Simulation summary

crystal & symmetry & case & functional & remark & bulk modulus [GPa] & experiment \\
\hline
rhombohedral P₂ScTi & R-3m, No. 166 & on the lattice of ScHfP2 & GGA-PBEsol & - & 91 & - \\
CuFeO & P4/nmm & - & r²SCAN & - & 173 & - \\
MgHgZnCdTe4 & Cm & - & GGA-PBEsol & - & 41 & - \\
monoclinic AgBiLiLuTe₄ & P2/m, No. 10 & - & GGA-PBEsol & - & 48 & - \\
rhombohedral AsCuTl₂ & R3m, No. 160 & - & r²SCAN & - & 23 & - \\
Mn4Al11 & P-1 & - & r²SCAN & - & 92 & - \\
orthorhombic LaNi₁₀Zr & Pmmm, No. 47 & - & r²SCAN & - & 168 & - \\
Y3Mg3Au2Zn & P-62m & - & r²SCAN & - & 71 & - \\
monoclinic Fe₂Ge₂Sr & C2/m, No. 12 & - & r²SCAN & - & 68 & - \\
triclinic Pd₅RhTe₄ & P1, No. 1 & - & r²SCAN & - & 92 & - \\
tetragonal ordered Hf₀.₈Zr₀.₂N & I4/m, No. 87 & - & r²SCAN & - & 278 & - \\
rhombohedral F₆IrY & R-3, No. 148 & - & SevenNet-0 (machine-learned potential) & - & 17 & - \\
ZrTiSnO6 & P42nm & - & r²SCAN & - & 216 & - \\
tetragonal CuGe₂Hf₂ & P4/mbm, No. 127 & - & r²SCAN & - & 142 & - \\
hexagonal AuC₂SV₄ & P-6m2, No. 187 & - & r²SCAN & - & 204 & - \\
monoclinic ZnCO₃·5H₂O & P2₁/c, No. 14 & - & r²SCAN+rVV10 & - & 40 & - \\
monoclinic GePt₅ & C2/m, No. 12 & - & PET-MAD-S 1.6 (machine-learned potential) & - & 207 & - \\
tetragonal AuCRhY₂ & P4/mmm, No. 123 & - & r²SCAN & - & 123 & - \\
orthorhombic MgPt₅ & Cmmm, No. 65 & - & r²SCAN & - & 226 & - \\
rock-salt PYb & - & - & optB88-vdW & - & 70 & bulk modulus = 104 GPa (295 K, synchrotron powder X-ray diffraction under pressure) \\
triclinic AlAsHgSeTe₃ & P1, No. 1 & - & rev-vdW-DF2 & - & 27 & - \\
orthorhombic MoN₂Y & Pnma, No. 62 & - & r²SCAN & - & 225 & - \\
K2SiAs2 & Ibam & - & r²SCAN+rVV10 & - & 26 & - \\
Ag2ScF5 & Immm & - & PET-MAD-S 1.6 (machine-learned potential) & doubtful: the cell is unstable against strain in DFT & 55 & - \\
tetragonal CaCuRuSi₂ & I-4m2, No. 119 & - & r²SCAN & - & 116 & - \\
trigonal Pb₂SrTe₃ & P-3m1, No. 164 & - & PET-OMat-S (machine-learned potential) & - & 37 & - \\
rhombohedral NbO₃Rb & R3m, No. 160 & on the lattice of KNbO3 & MACE-MPA-0 (machine-learned potential) & - & 117 & - \\
Zr3Pd5 & P4/mmm & - & r²SCAN & - & 159 & - \\
SrCaPb2TeSeS2 & Pm & - & GGA-PBEsol & - & 49 & - \\
tetragonal CuO & P4₂/mmc, No. 131 & - & WC & - & 170 & - \\
triclinic Ge₂Na₂O₇Zr & P-1, No. 2 & - & r²SCAN & - & 80 & - \\
hexagonal Fe₃ScSi₂ & P6/mmm, No. 191 & - & r²SCAN & - & 151 & - \\